formula & symmetry & functional & remark & result & measured \\
\hline
EuTiO₃Br & C2/m & r2SCAN & - & μ_0M_s 0.72 T & - \\
Y₃GaS & Cmcm & r2SCAN+rVV10 & - & μ_0M_s 0.052 T; spin polarisation at the Fermi level 20 % & - \\
CrMnFe₂N & P4/mmm & r2SCAN & - & μ_0M_s 1.08 T; spin polarisation at the Fermi level -64 % & - \\
TaMnNiPt & Pmmm & r2SCAN & - & μ_0M_s 0.41 T; spin polarisation at the Fermi level -85 % & - \\
Cr₃VTe₈ & P-1 & r2SCAN+rVV10 & - & μ_0M_s 0.32 T; spin polarisation at the Fermi level 27 % & - \\
Ca₃MnAl₃Si₂ & P-62m & r2SCAN & - & μ_0M_s 0.23 T; spin polarisation at the Fermi level -54 % & - \\
Fe₂ScSnO₆ & P1 & r2SCAN+U & - & μ_0M_s 0.10 T & - \\
Mn₂Fe₅Al & I4/mmm & r2SCAN & - & μ_0M_s 1.45 T; spin polarisation at the Fermi level -45 % & - \\
CsMnFe2Br8 & Cm & r2SCAN+U+rVV10 & - & μ_0M_s 0.12 T & - \\
C₂₈H₃₂Br₂CuN₈O₂ & P-1 & r2SCAN+rVV10 & - & μ_0M_s 0.016 T & - \\
RaFe2F7 & P-1 & r2SCAN+U & - & μ_0M_s 0.083 T & - \\
BaSrCaFeO₆ & F-43m & r2SCAN+U & - & μ_0M_s 0.34 T; spin polarisation at the Fermi level -100 % & - \\
CuFeF₆ & R-3 & r2SCAN+U & - & μ_0M_s 0.37 T & - \\
Y₅Rh₄Ir & P4/mmm & r2SCAN & - & μ_0M_s 0.011 T; spin polarisation at the Fermi level 4 % & - \\
VCrMnIr & F-43m & r2SCAN & - & μ_0M_s 0.62 T; spin polarisation at the Fermi level 83 % & - \\
V5Ru6Ga & Cmmm & r2SCAN & - & μ_0M_s 0.22 T; spin polarisation at the Fermi level 64 % & - \\
GdRhTe & F-43m & r2SCAN & - & μ_0M_s 1.16 T & - \\
C15 PuRu₂ & - & r2SCAN & - & μ_0M_s 0.74 T; spin polarisation at the Fermi level 67 % & - \\
NaCrPaS₄ & Imma & r2SCAN & - & μ_0M_s 0.29 T; spin polarisation at the Fermi level 100 % & - \\
CuMn(PO4)2 & P21/m & r2SCAN+U & - & μ_0M_s 0.32 T; spin polarisation at the Fermi level 96 % & - \\
TaNb₂Fe₅B₂ & P4/mbm & r2SCAN & - & μ_0M_s 0.038 T; spin polarisation at the Fermi level 6 % & - \\
HfNbRu2 & P4/mmm & r2SCAN & - & μ_0M_s 0.049 T; spin polarisation at the Fermi level 35 % & - \\
TiVO4 & I41md & r2SCAN+U & - & μ_0M_s 0.19 T & - \\
TiFe₂Pd₈ & C2/m & r2SCAN & - & μ_0M_s 0.54 T; spin polarisation at the Fermi level -25 % & - \\
Ba₂CaLa & P4mm & r2SCAN & - & μ_0M_s 0.046 T; spin polarisation at the Fermi level 0.0 % & - \\
SrCoO₃ & Cmc2₁ & r2SCAN+U & - & μ_0M_s 0.61 T; spin polarisation at the Fermi level 63 % & SrCoO3 (cubic perovskite, Pm-3m): saturation moment per atom 0.5 μB \\
Hg₂TiV₂S₆ & C2/m & r2SCAN+rVV10 & - & μ_0M_s 0.12 T; spin polarisation at the Fermi level 82 % & - \\
Zr₅FePb₃ & P6₃/mcm & r2SCAN & - & μ_0M_s 0.062 T; spin polarisation at the Fermi level 1 % & - \\
Ce3AlC & Pm-3m & r2SCAN & - & μ_0M_s 0.23 T; spin polarisation at the Fermi level 39 % & - \\
Cs₂NpO₂F₄ & C2/m & r2SCAN+U & - & μ_0M_s 0.064 T & - \\
DyCoSi & Pnma & r2SCAN & 4f moments left out & μ_0M_s 0.00 T; abs(P(E_F)) 0.00 %; energetic preference for ferromagnetism over the lowest-lying alternative ordering -31 meV per magnetic atom & - \\
MoCrB & Pmma & r2SCAN & - & μ_0M_s 0.19 T; spin polarisation at the Fermi level -41 % & - \\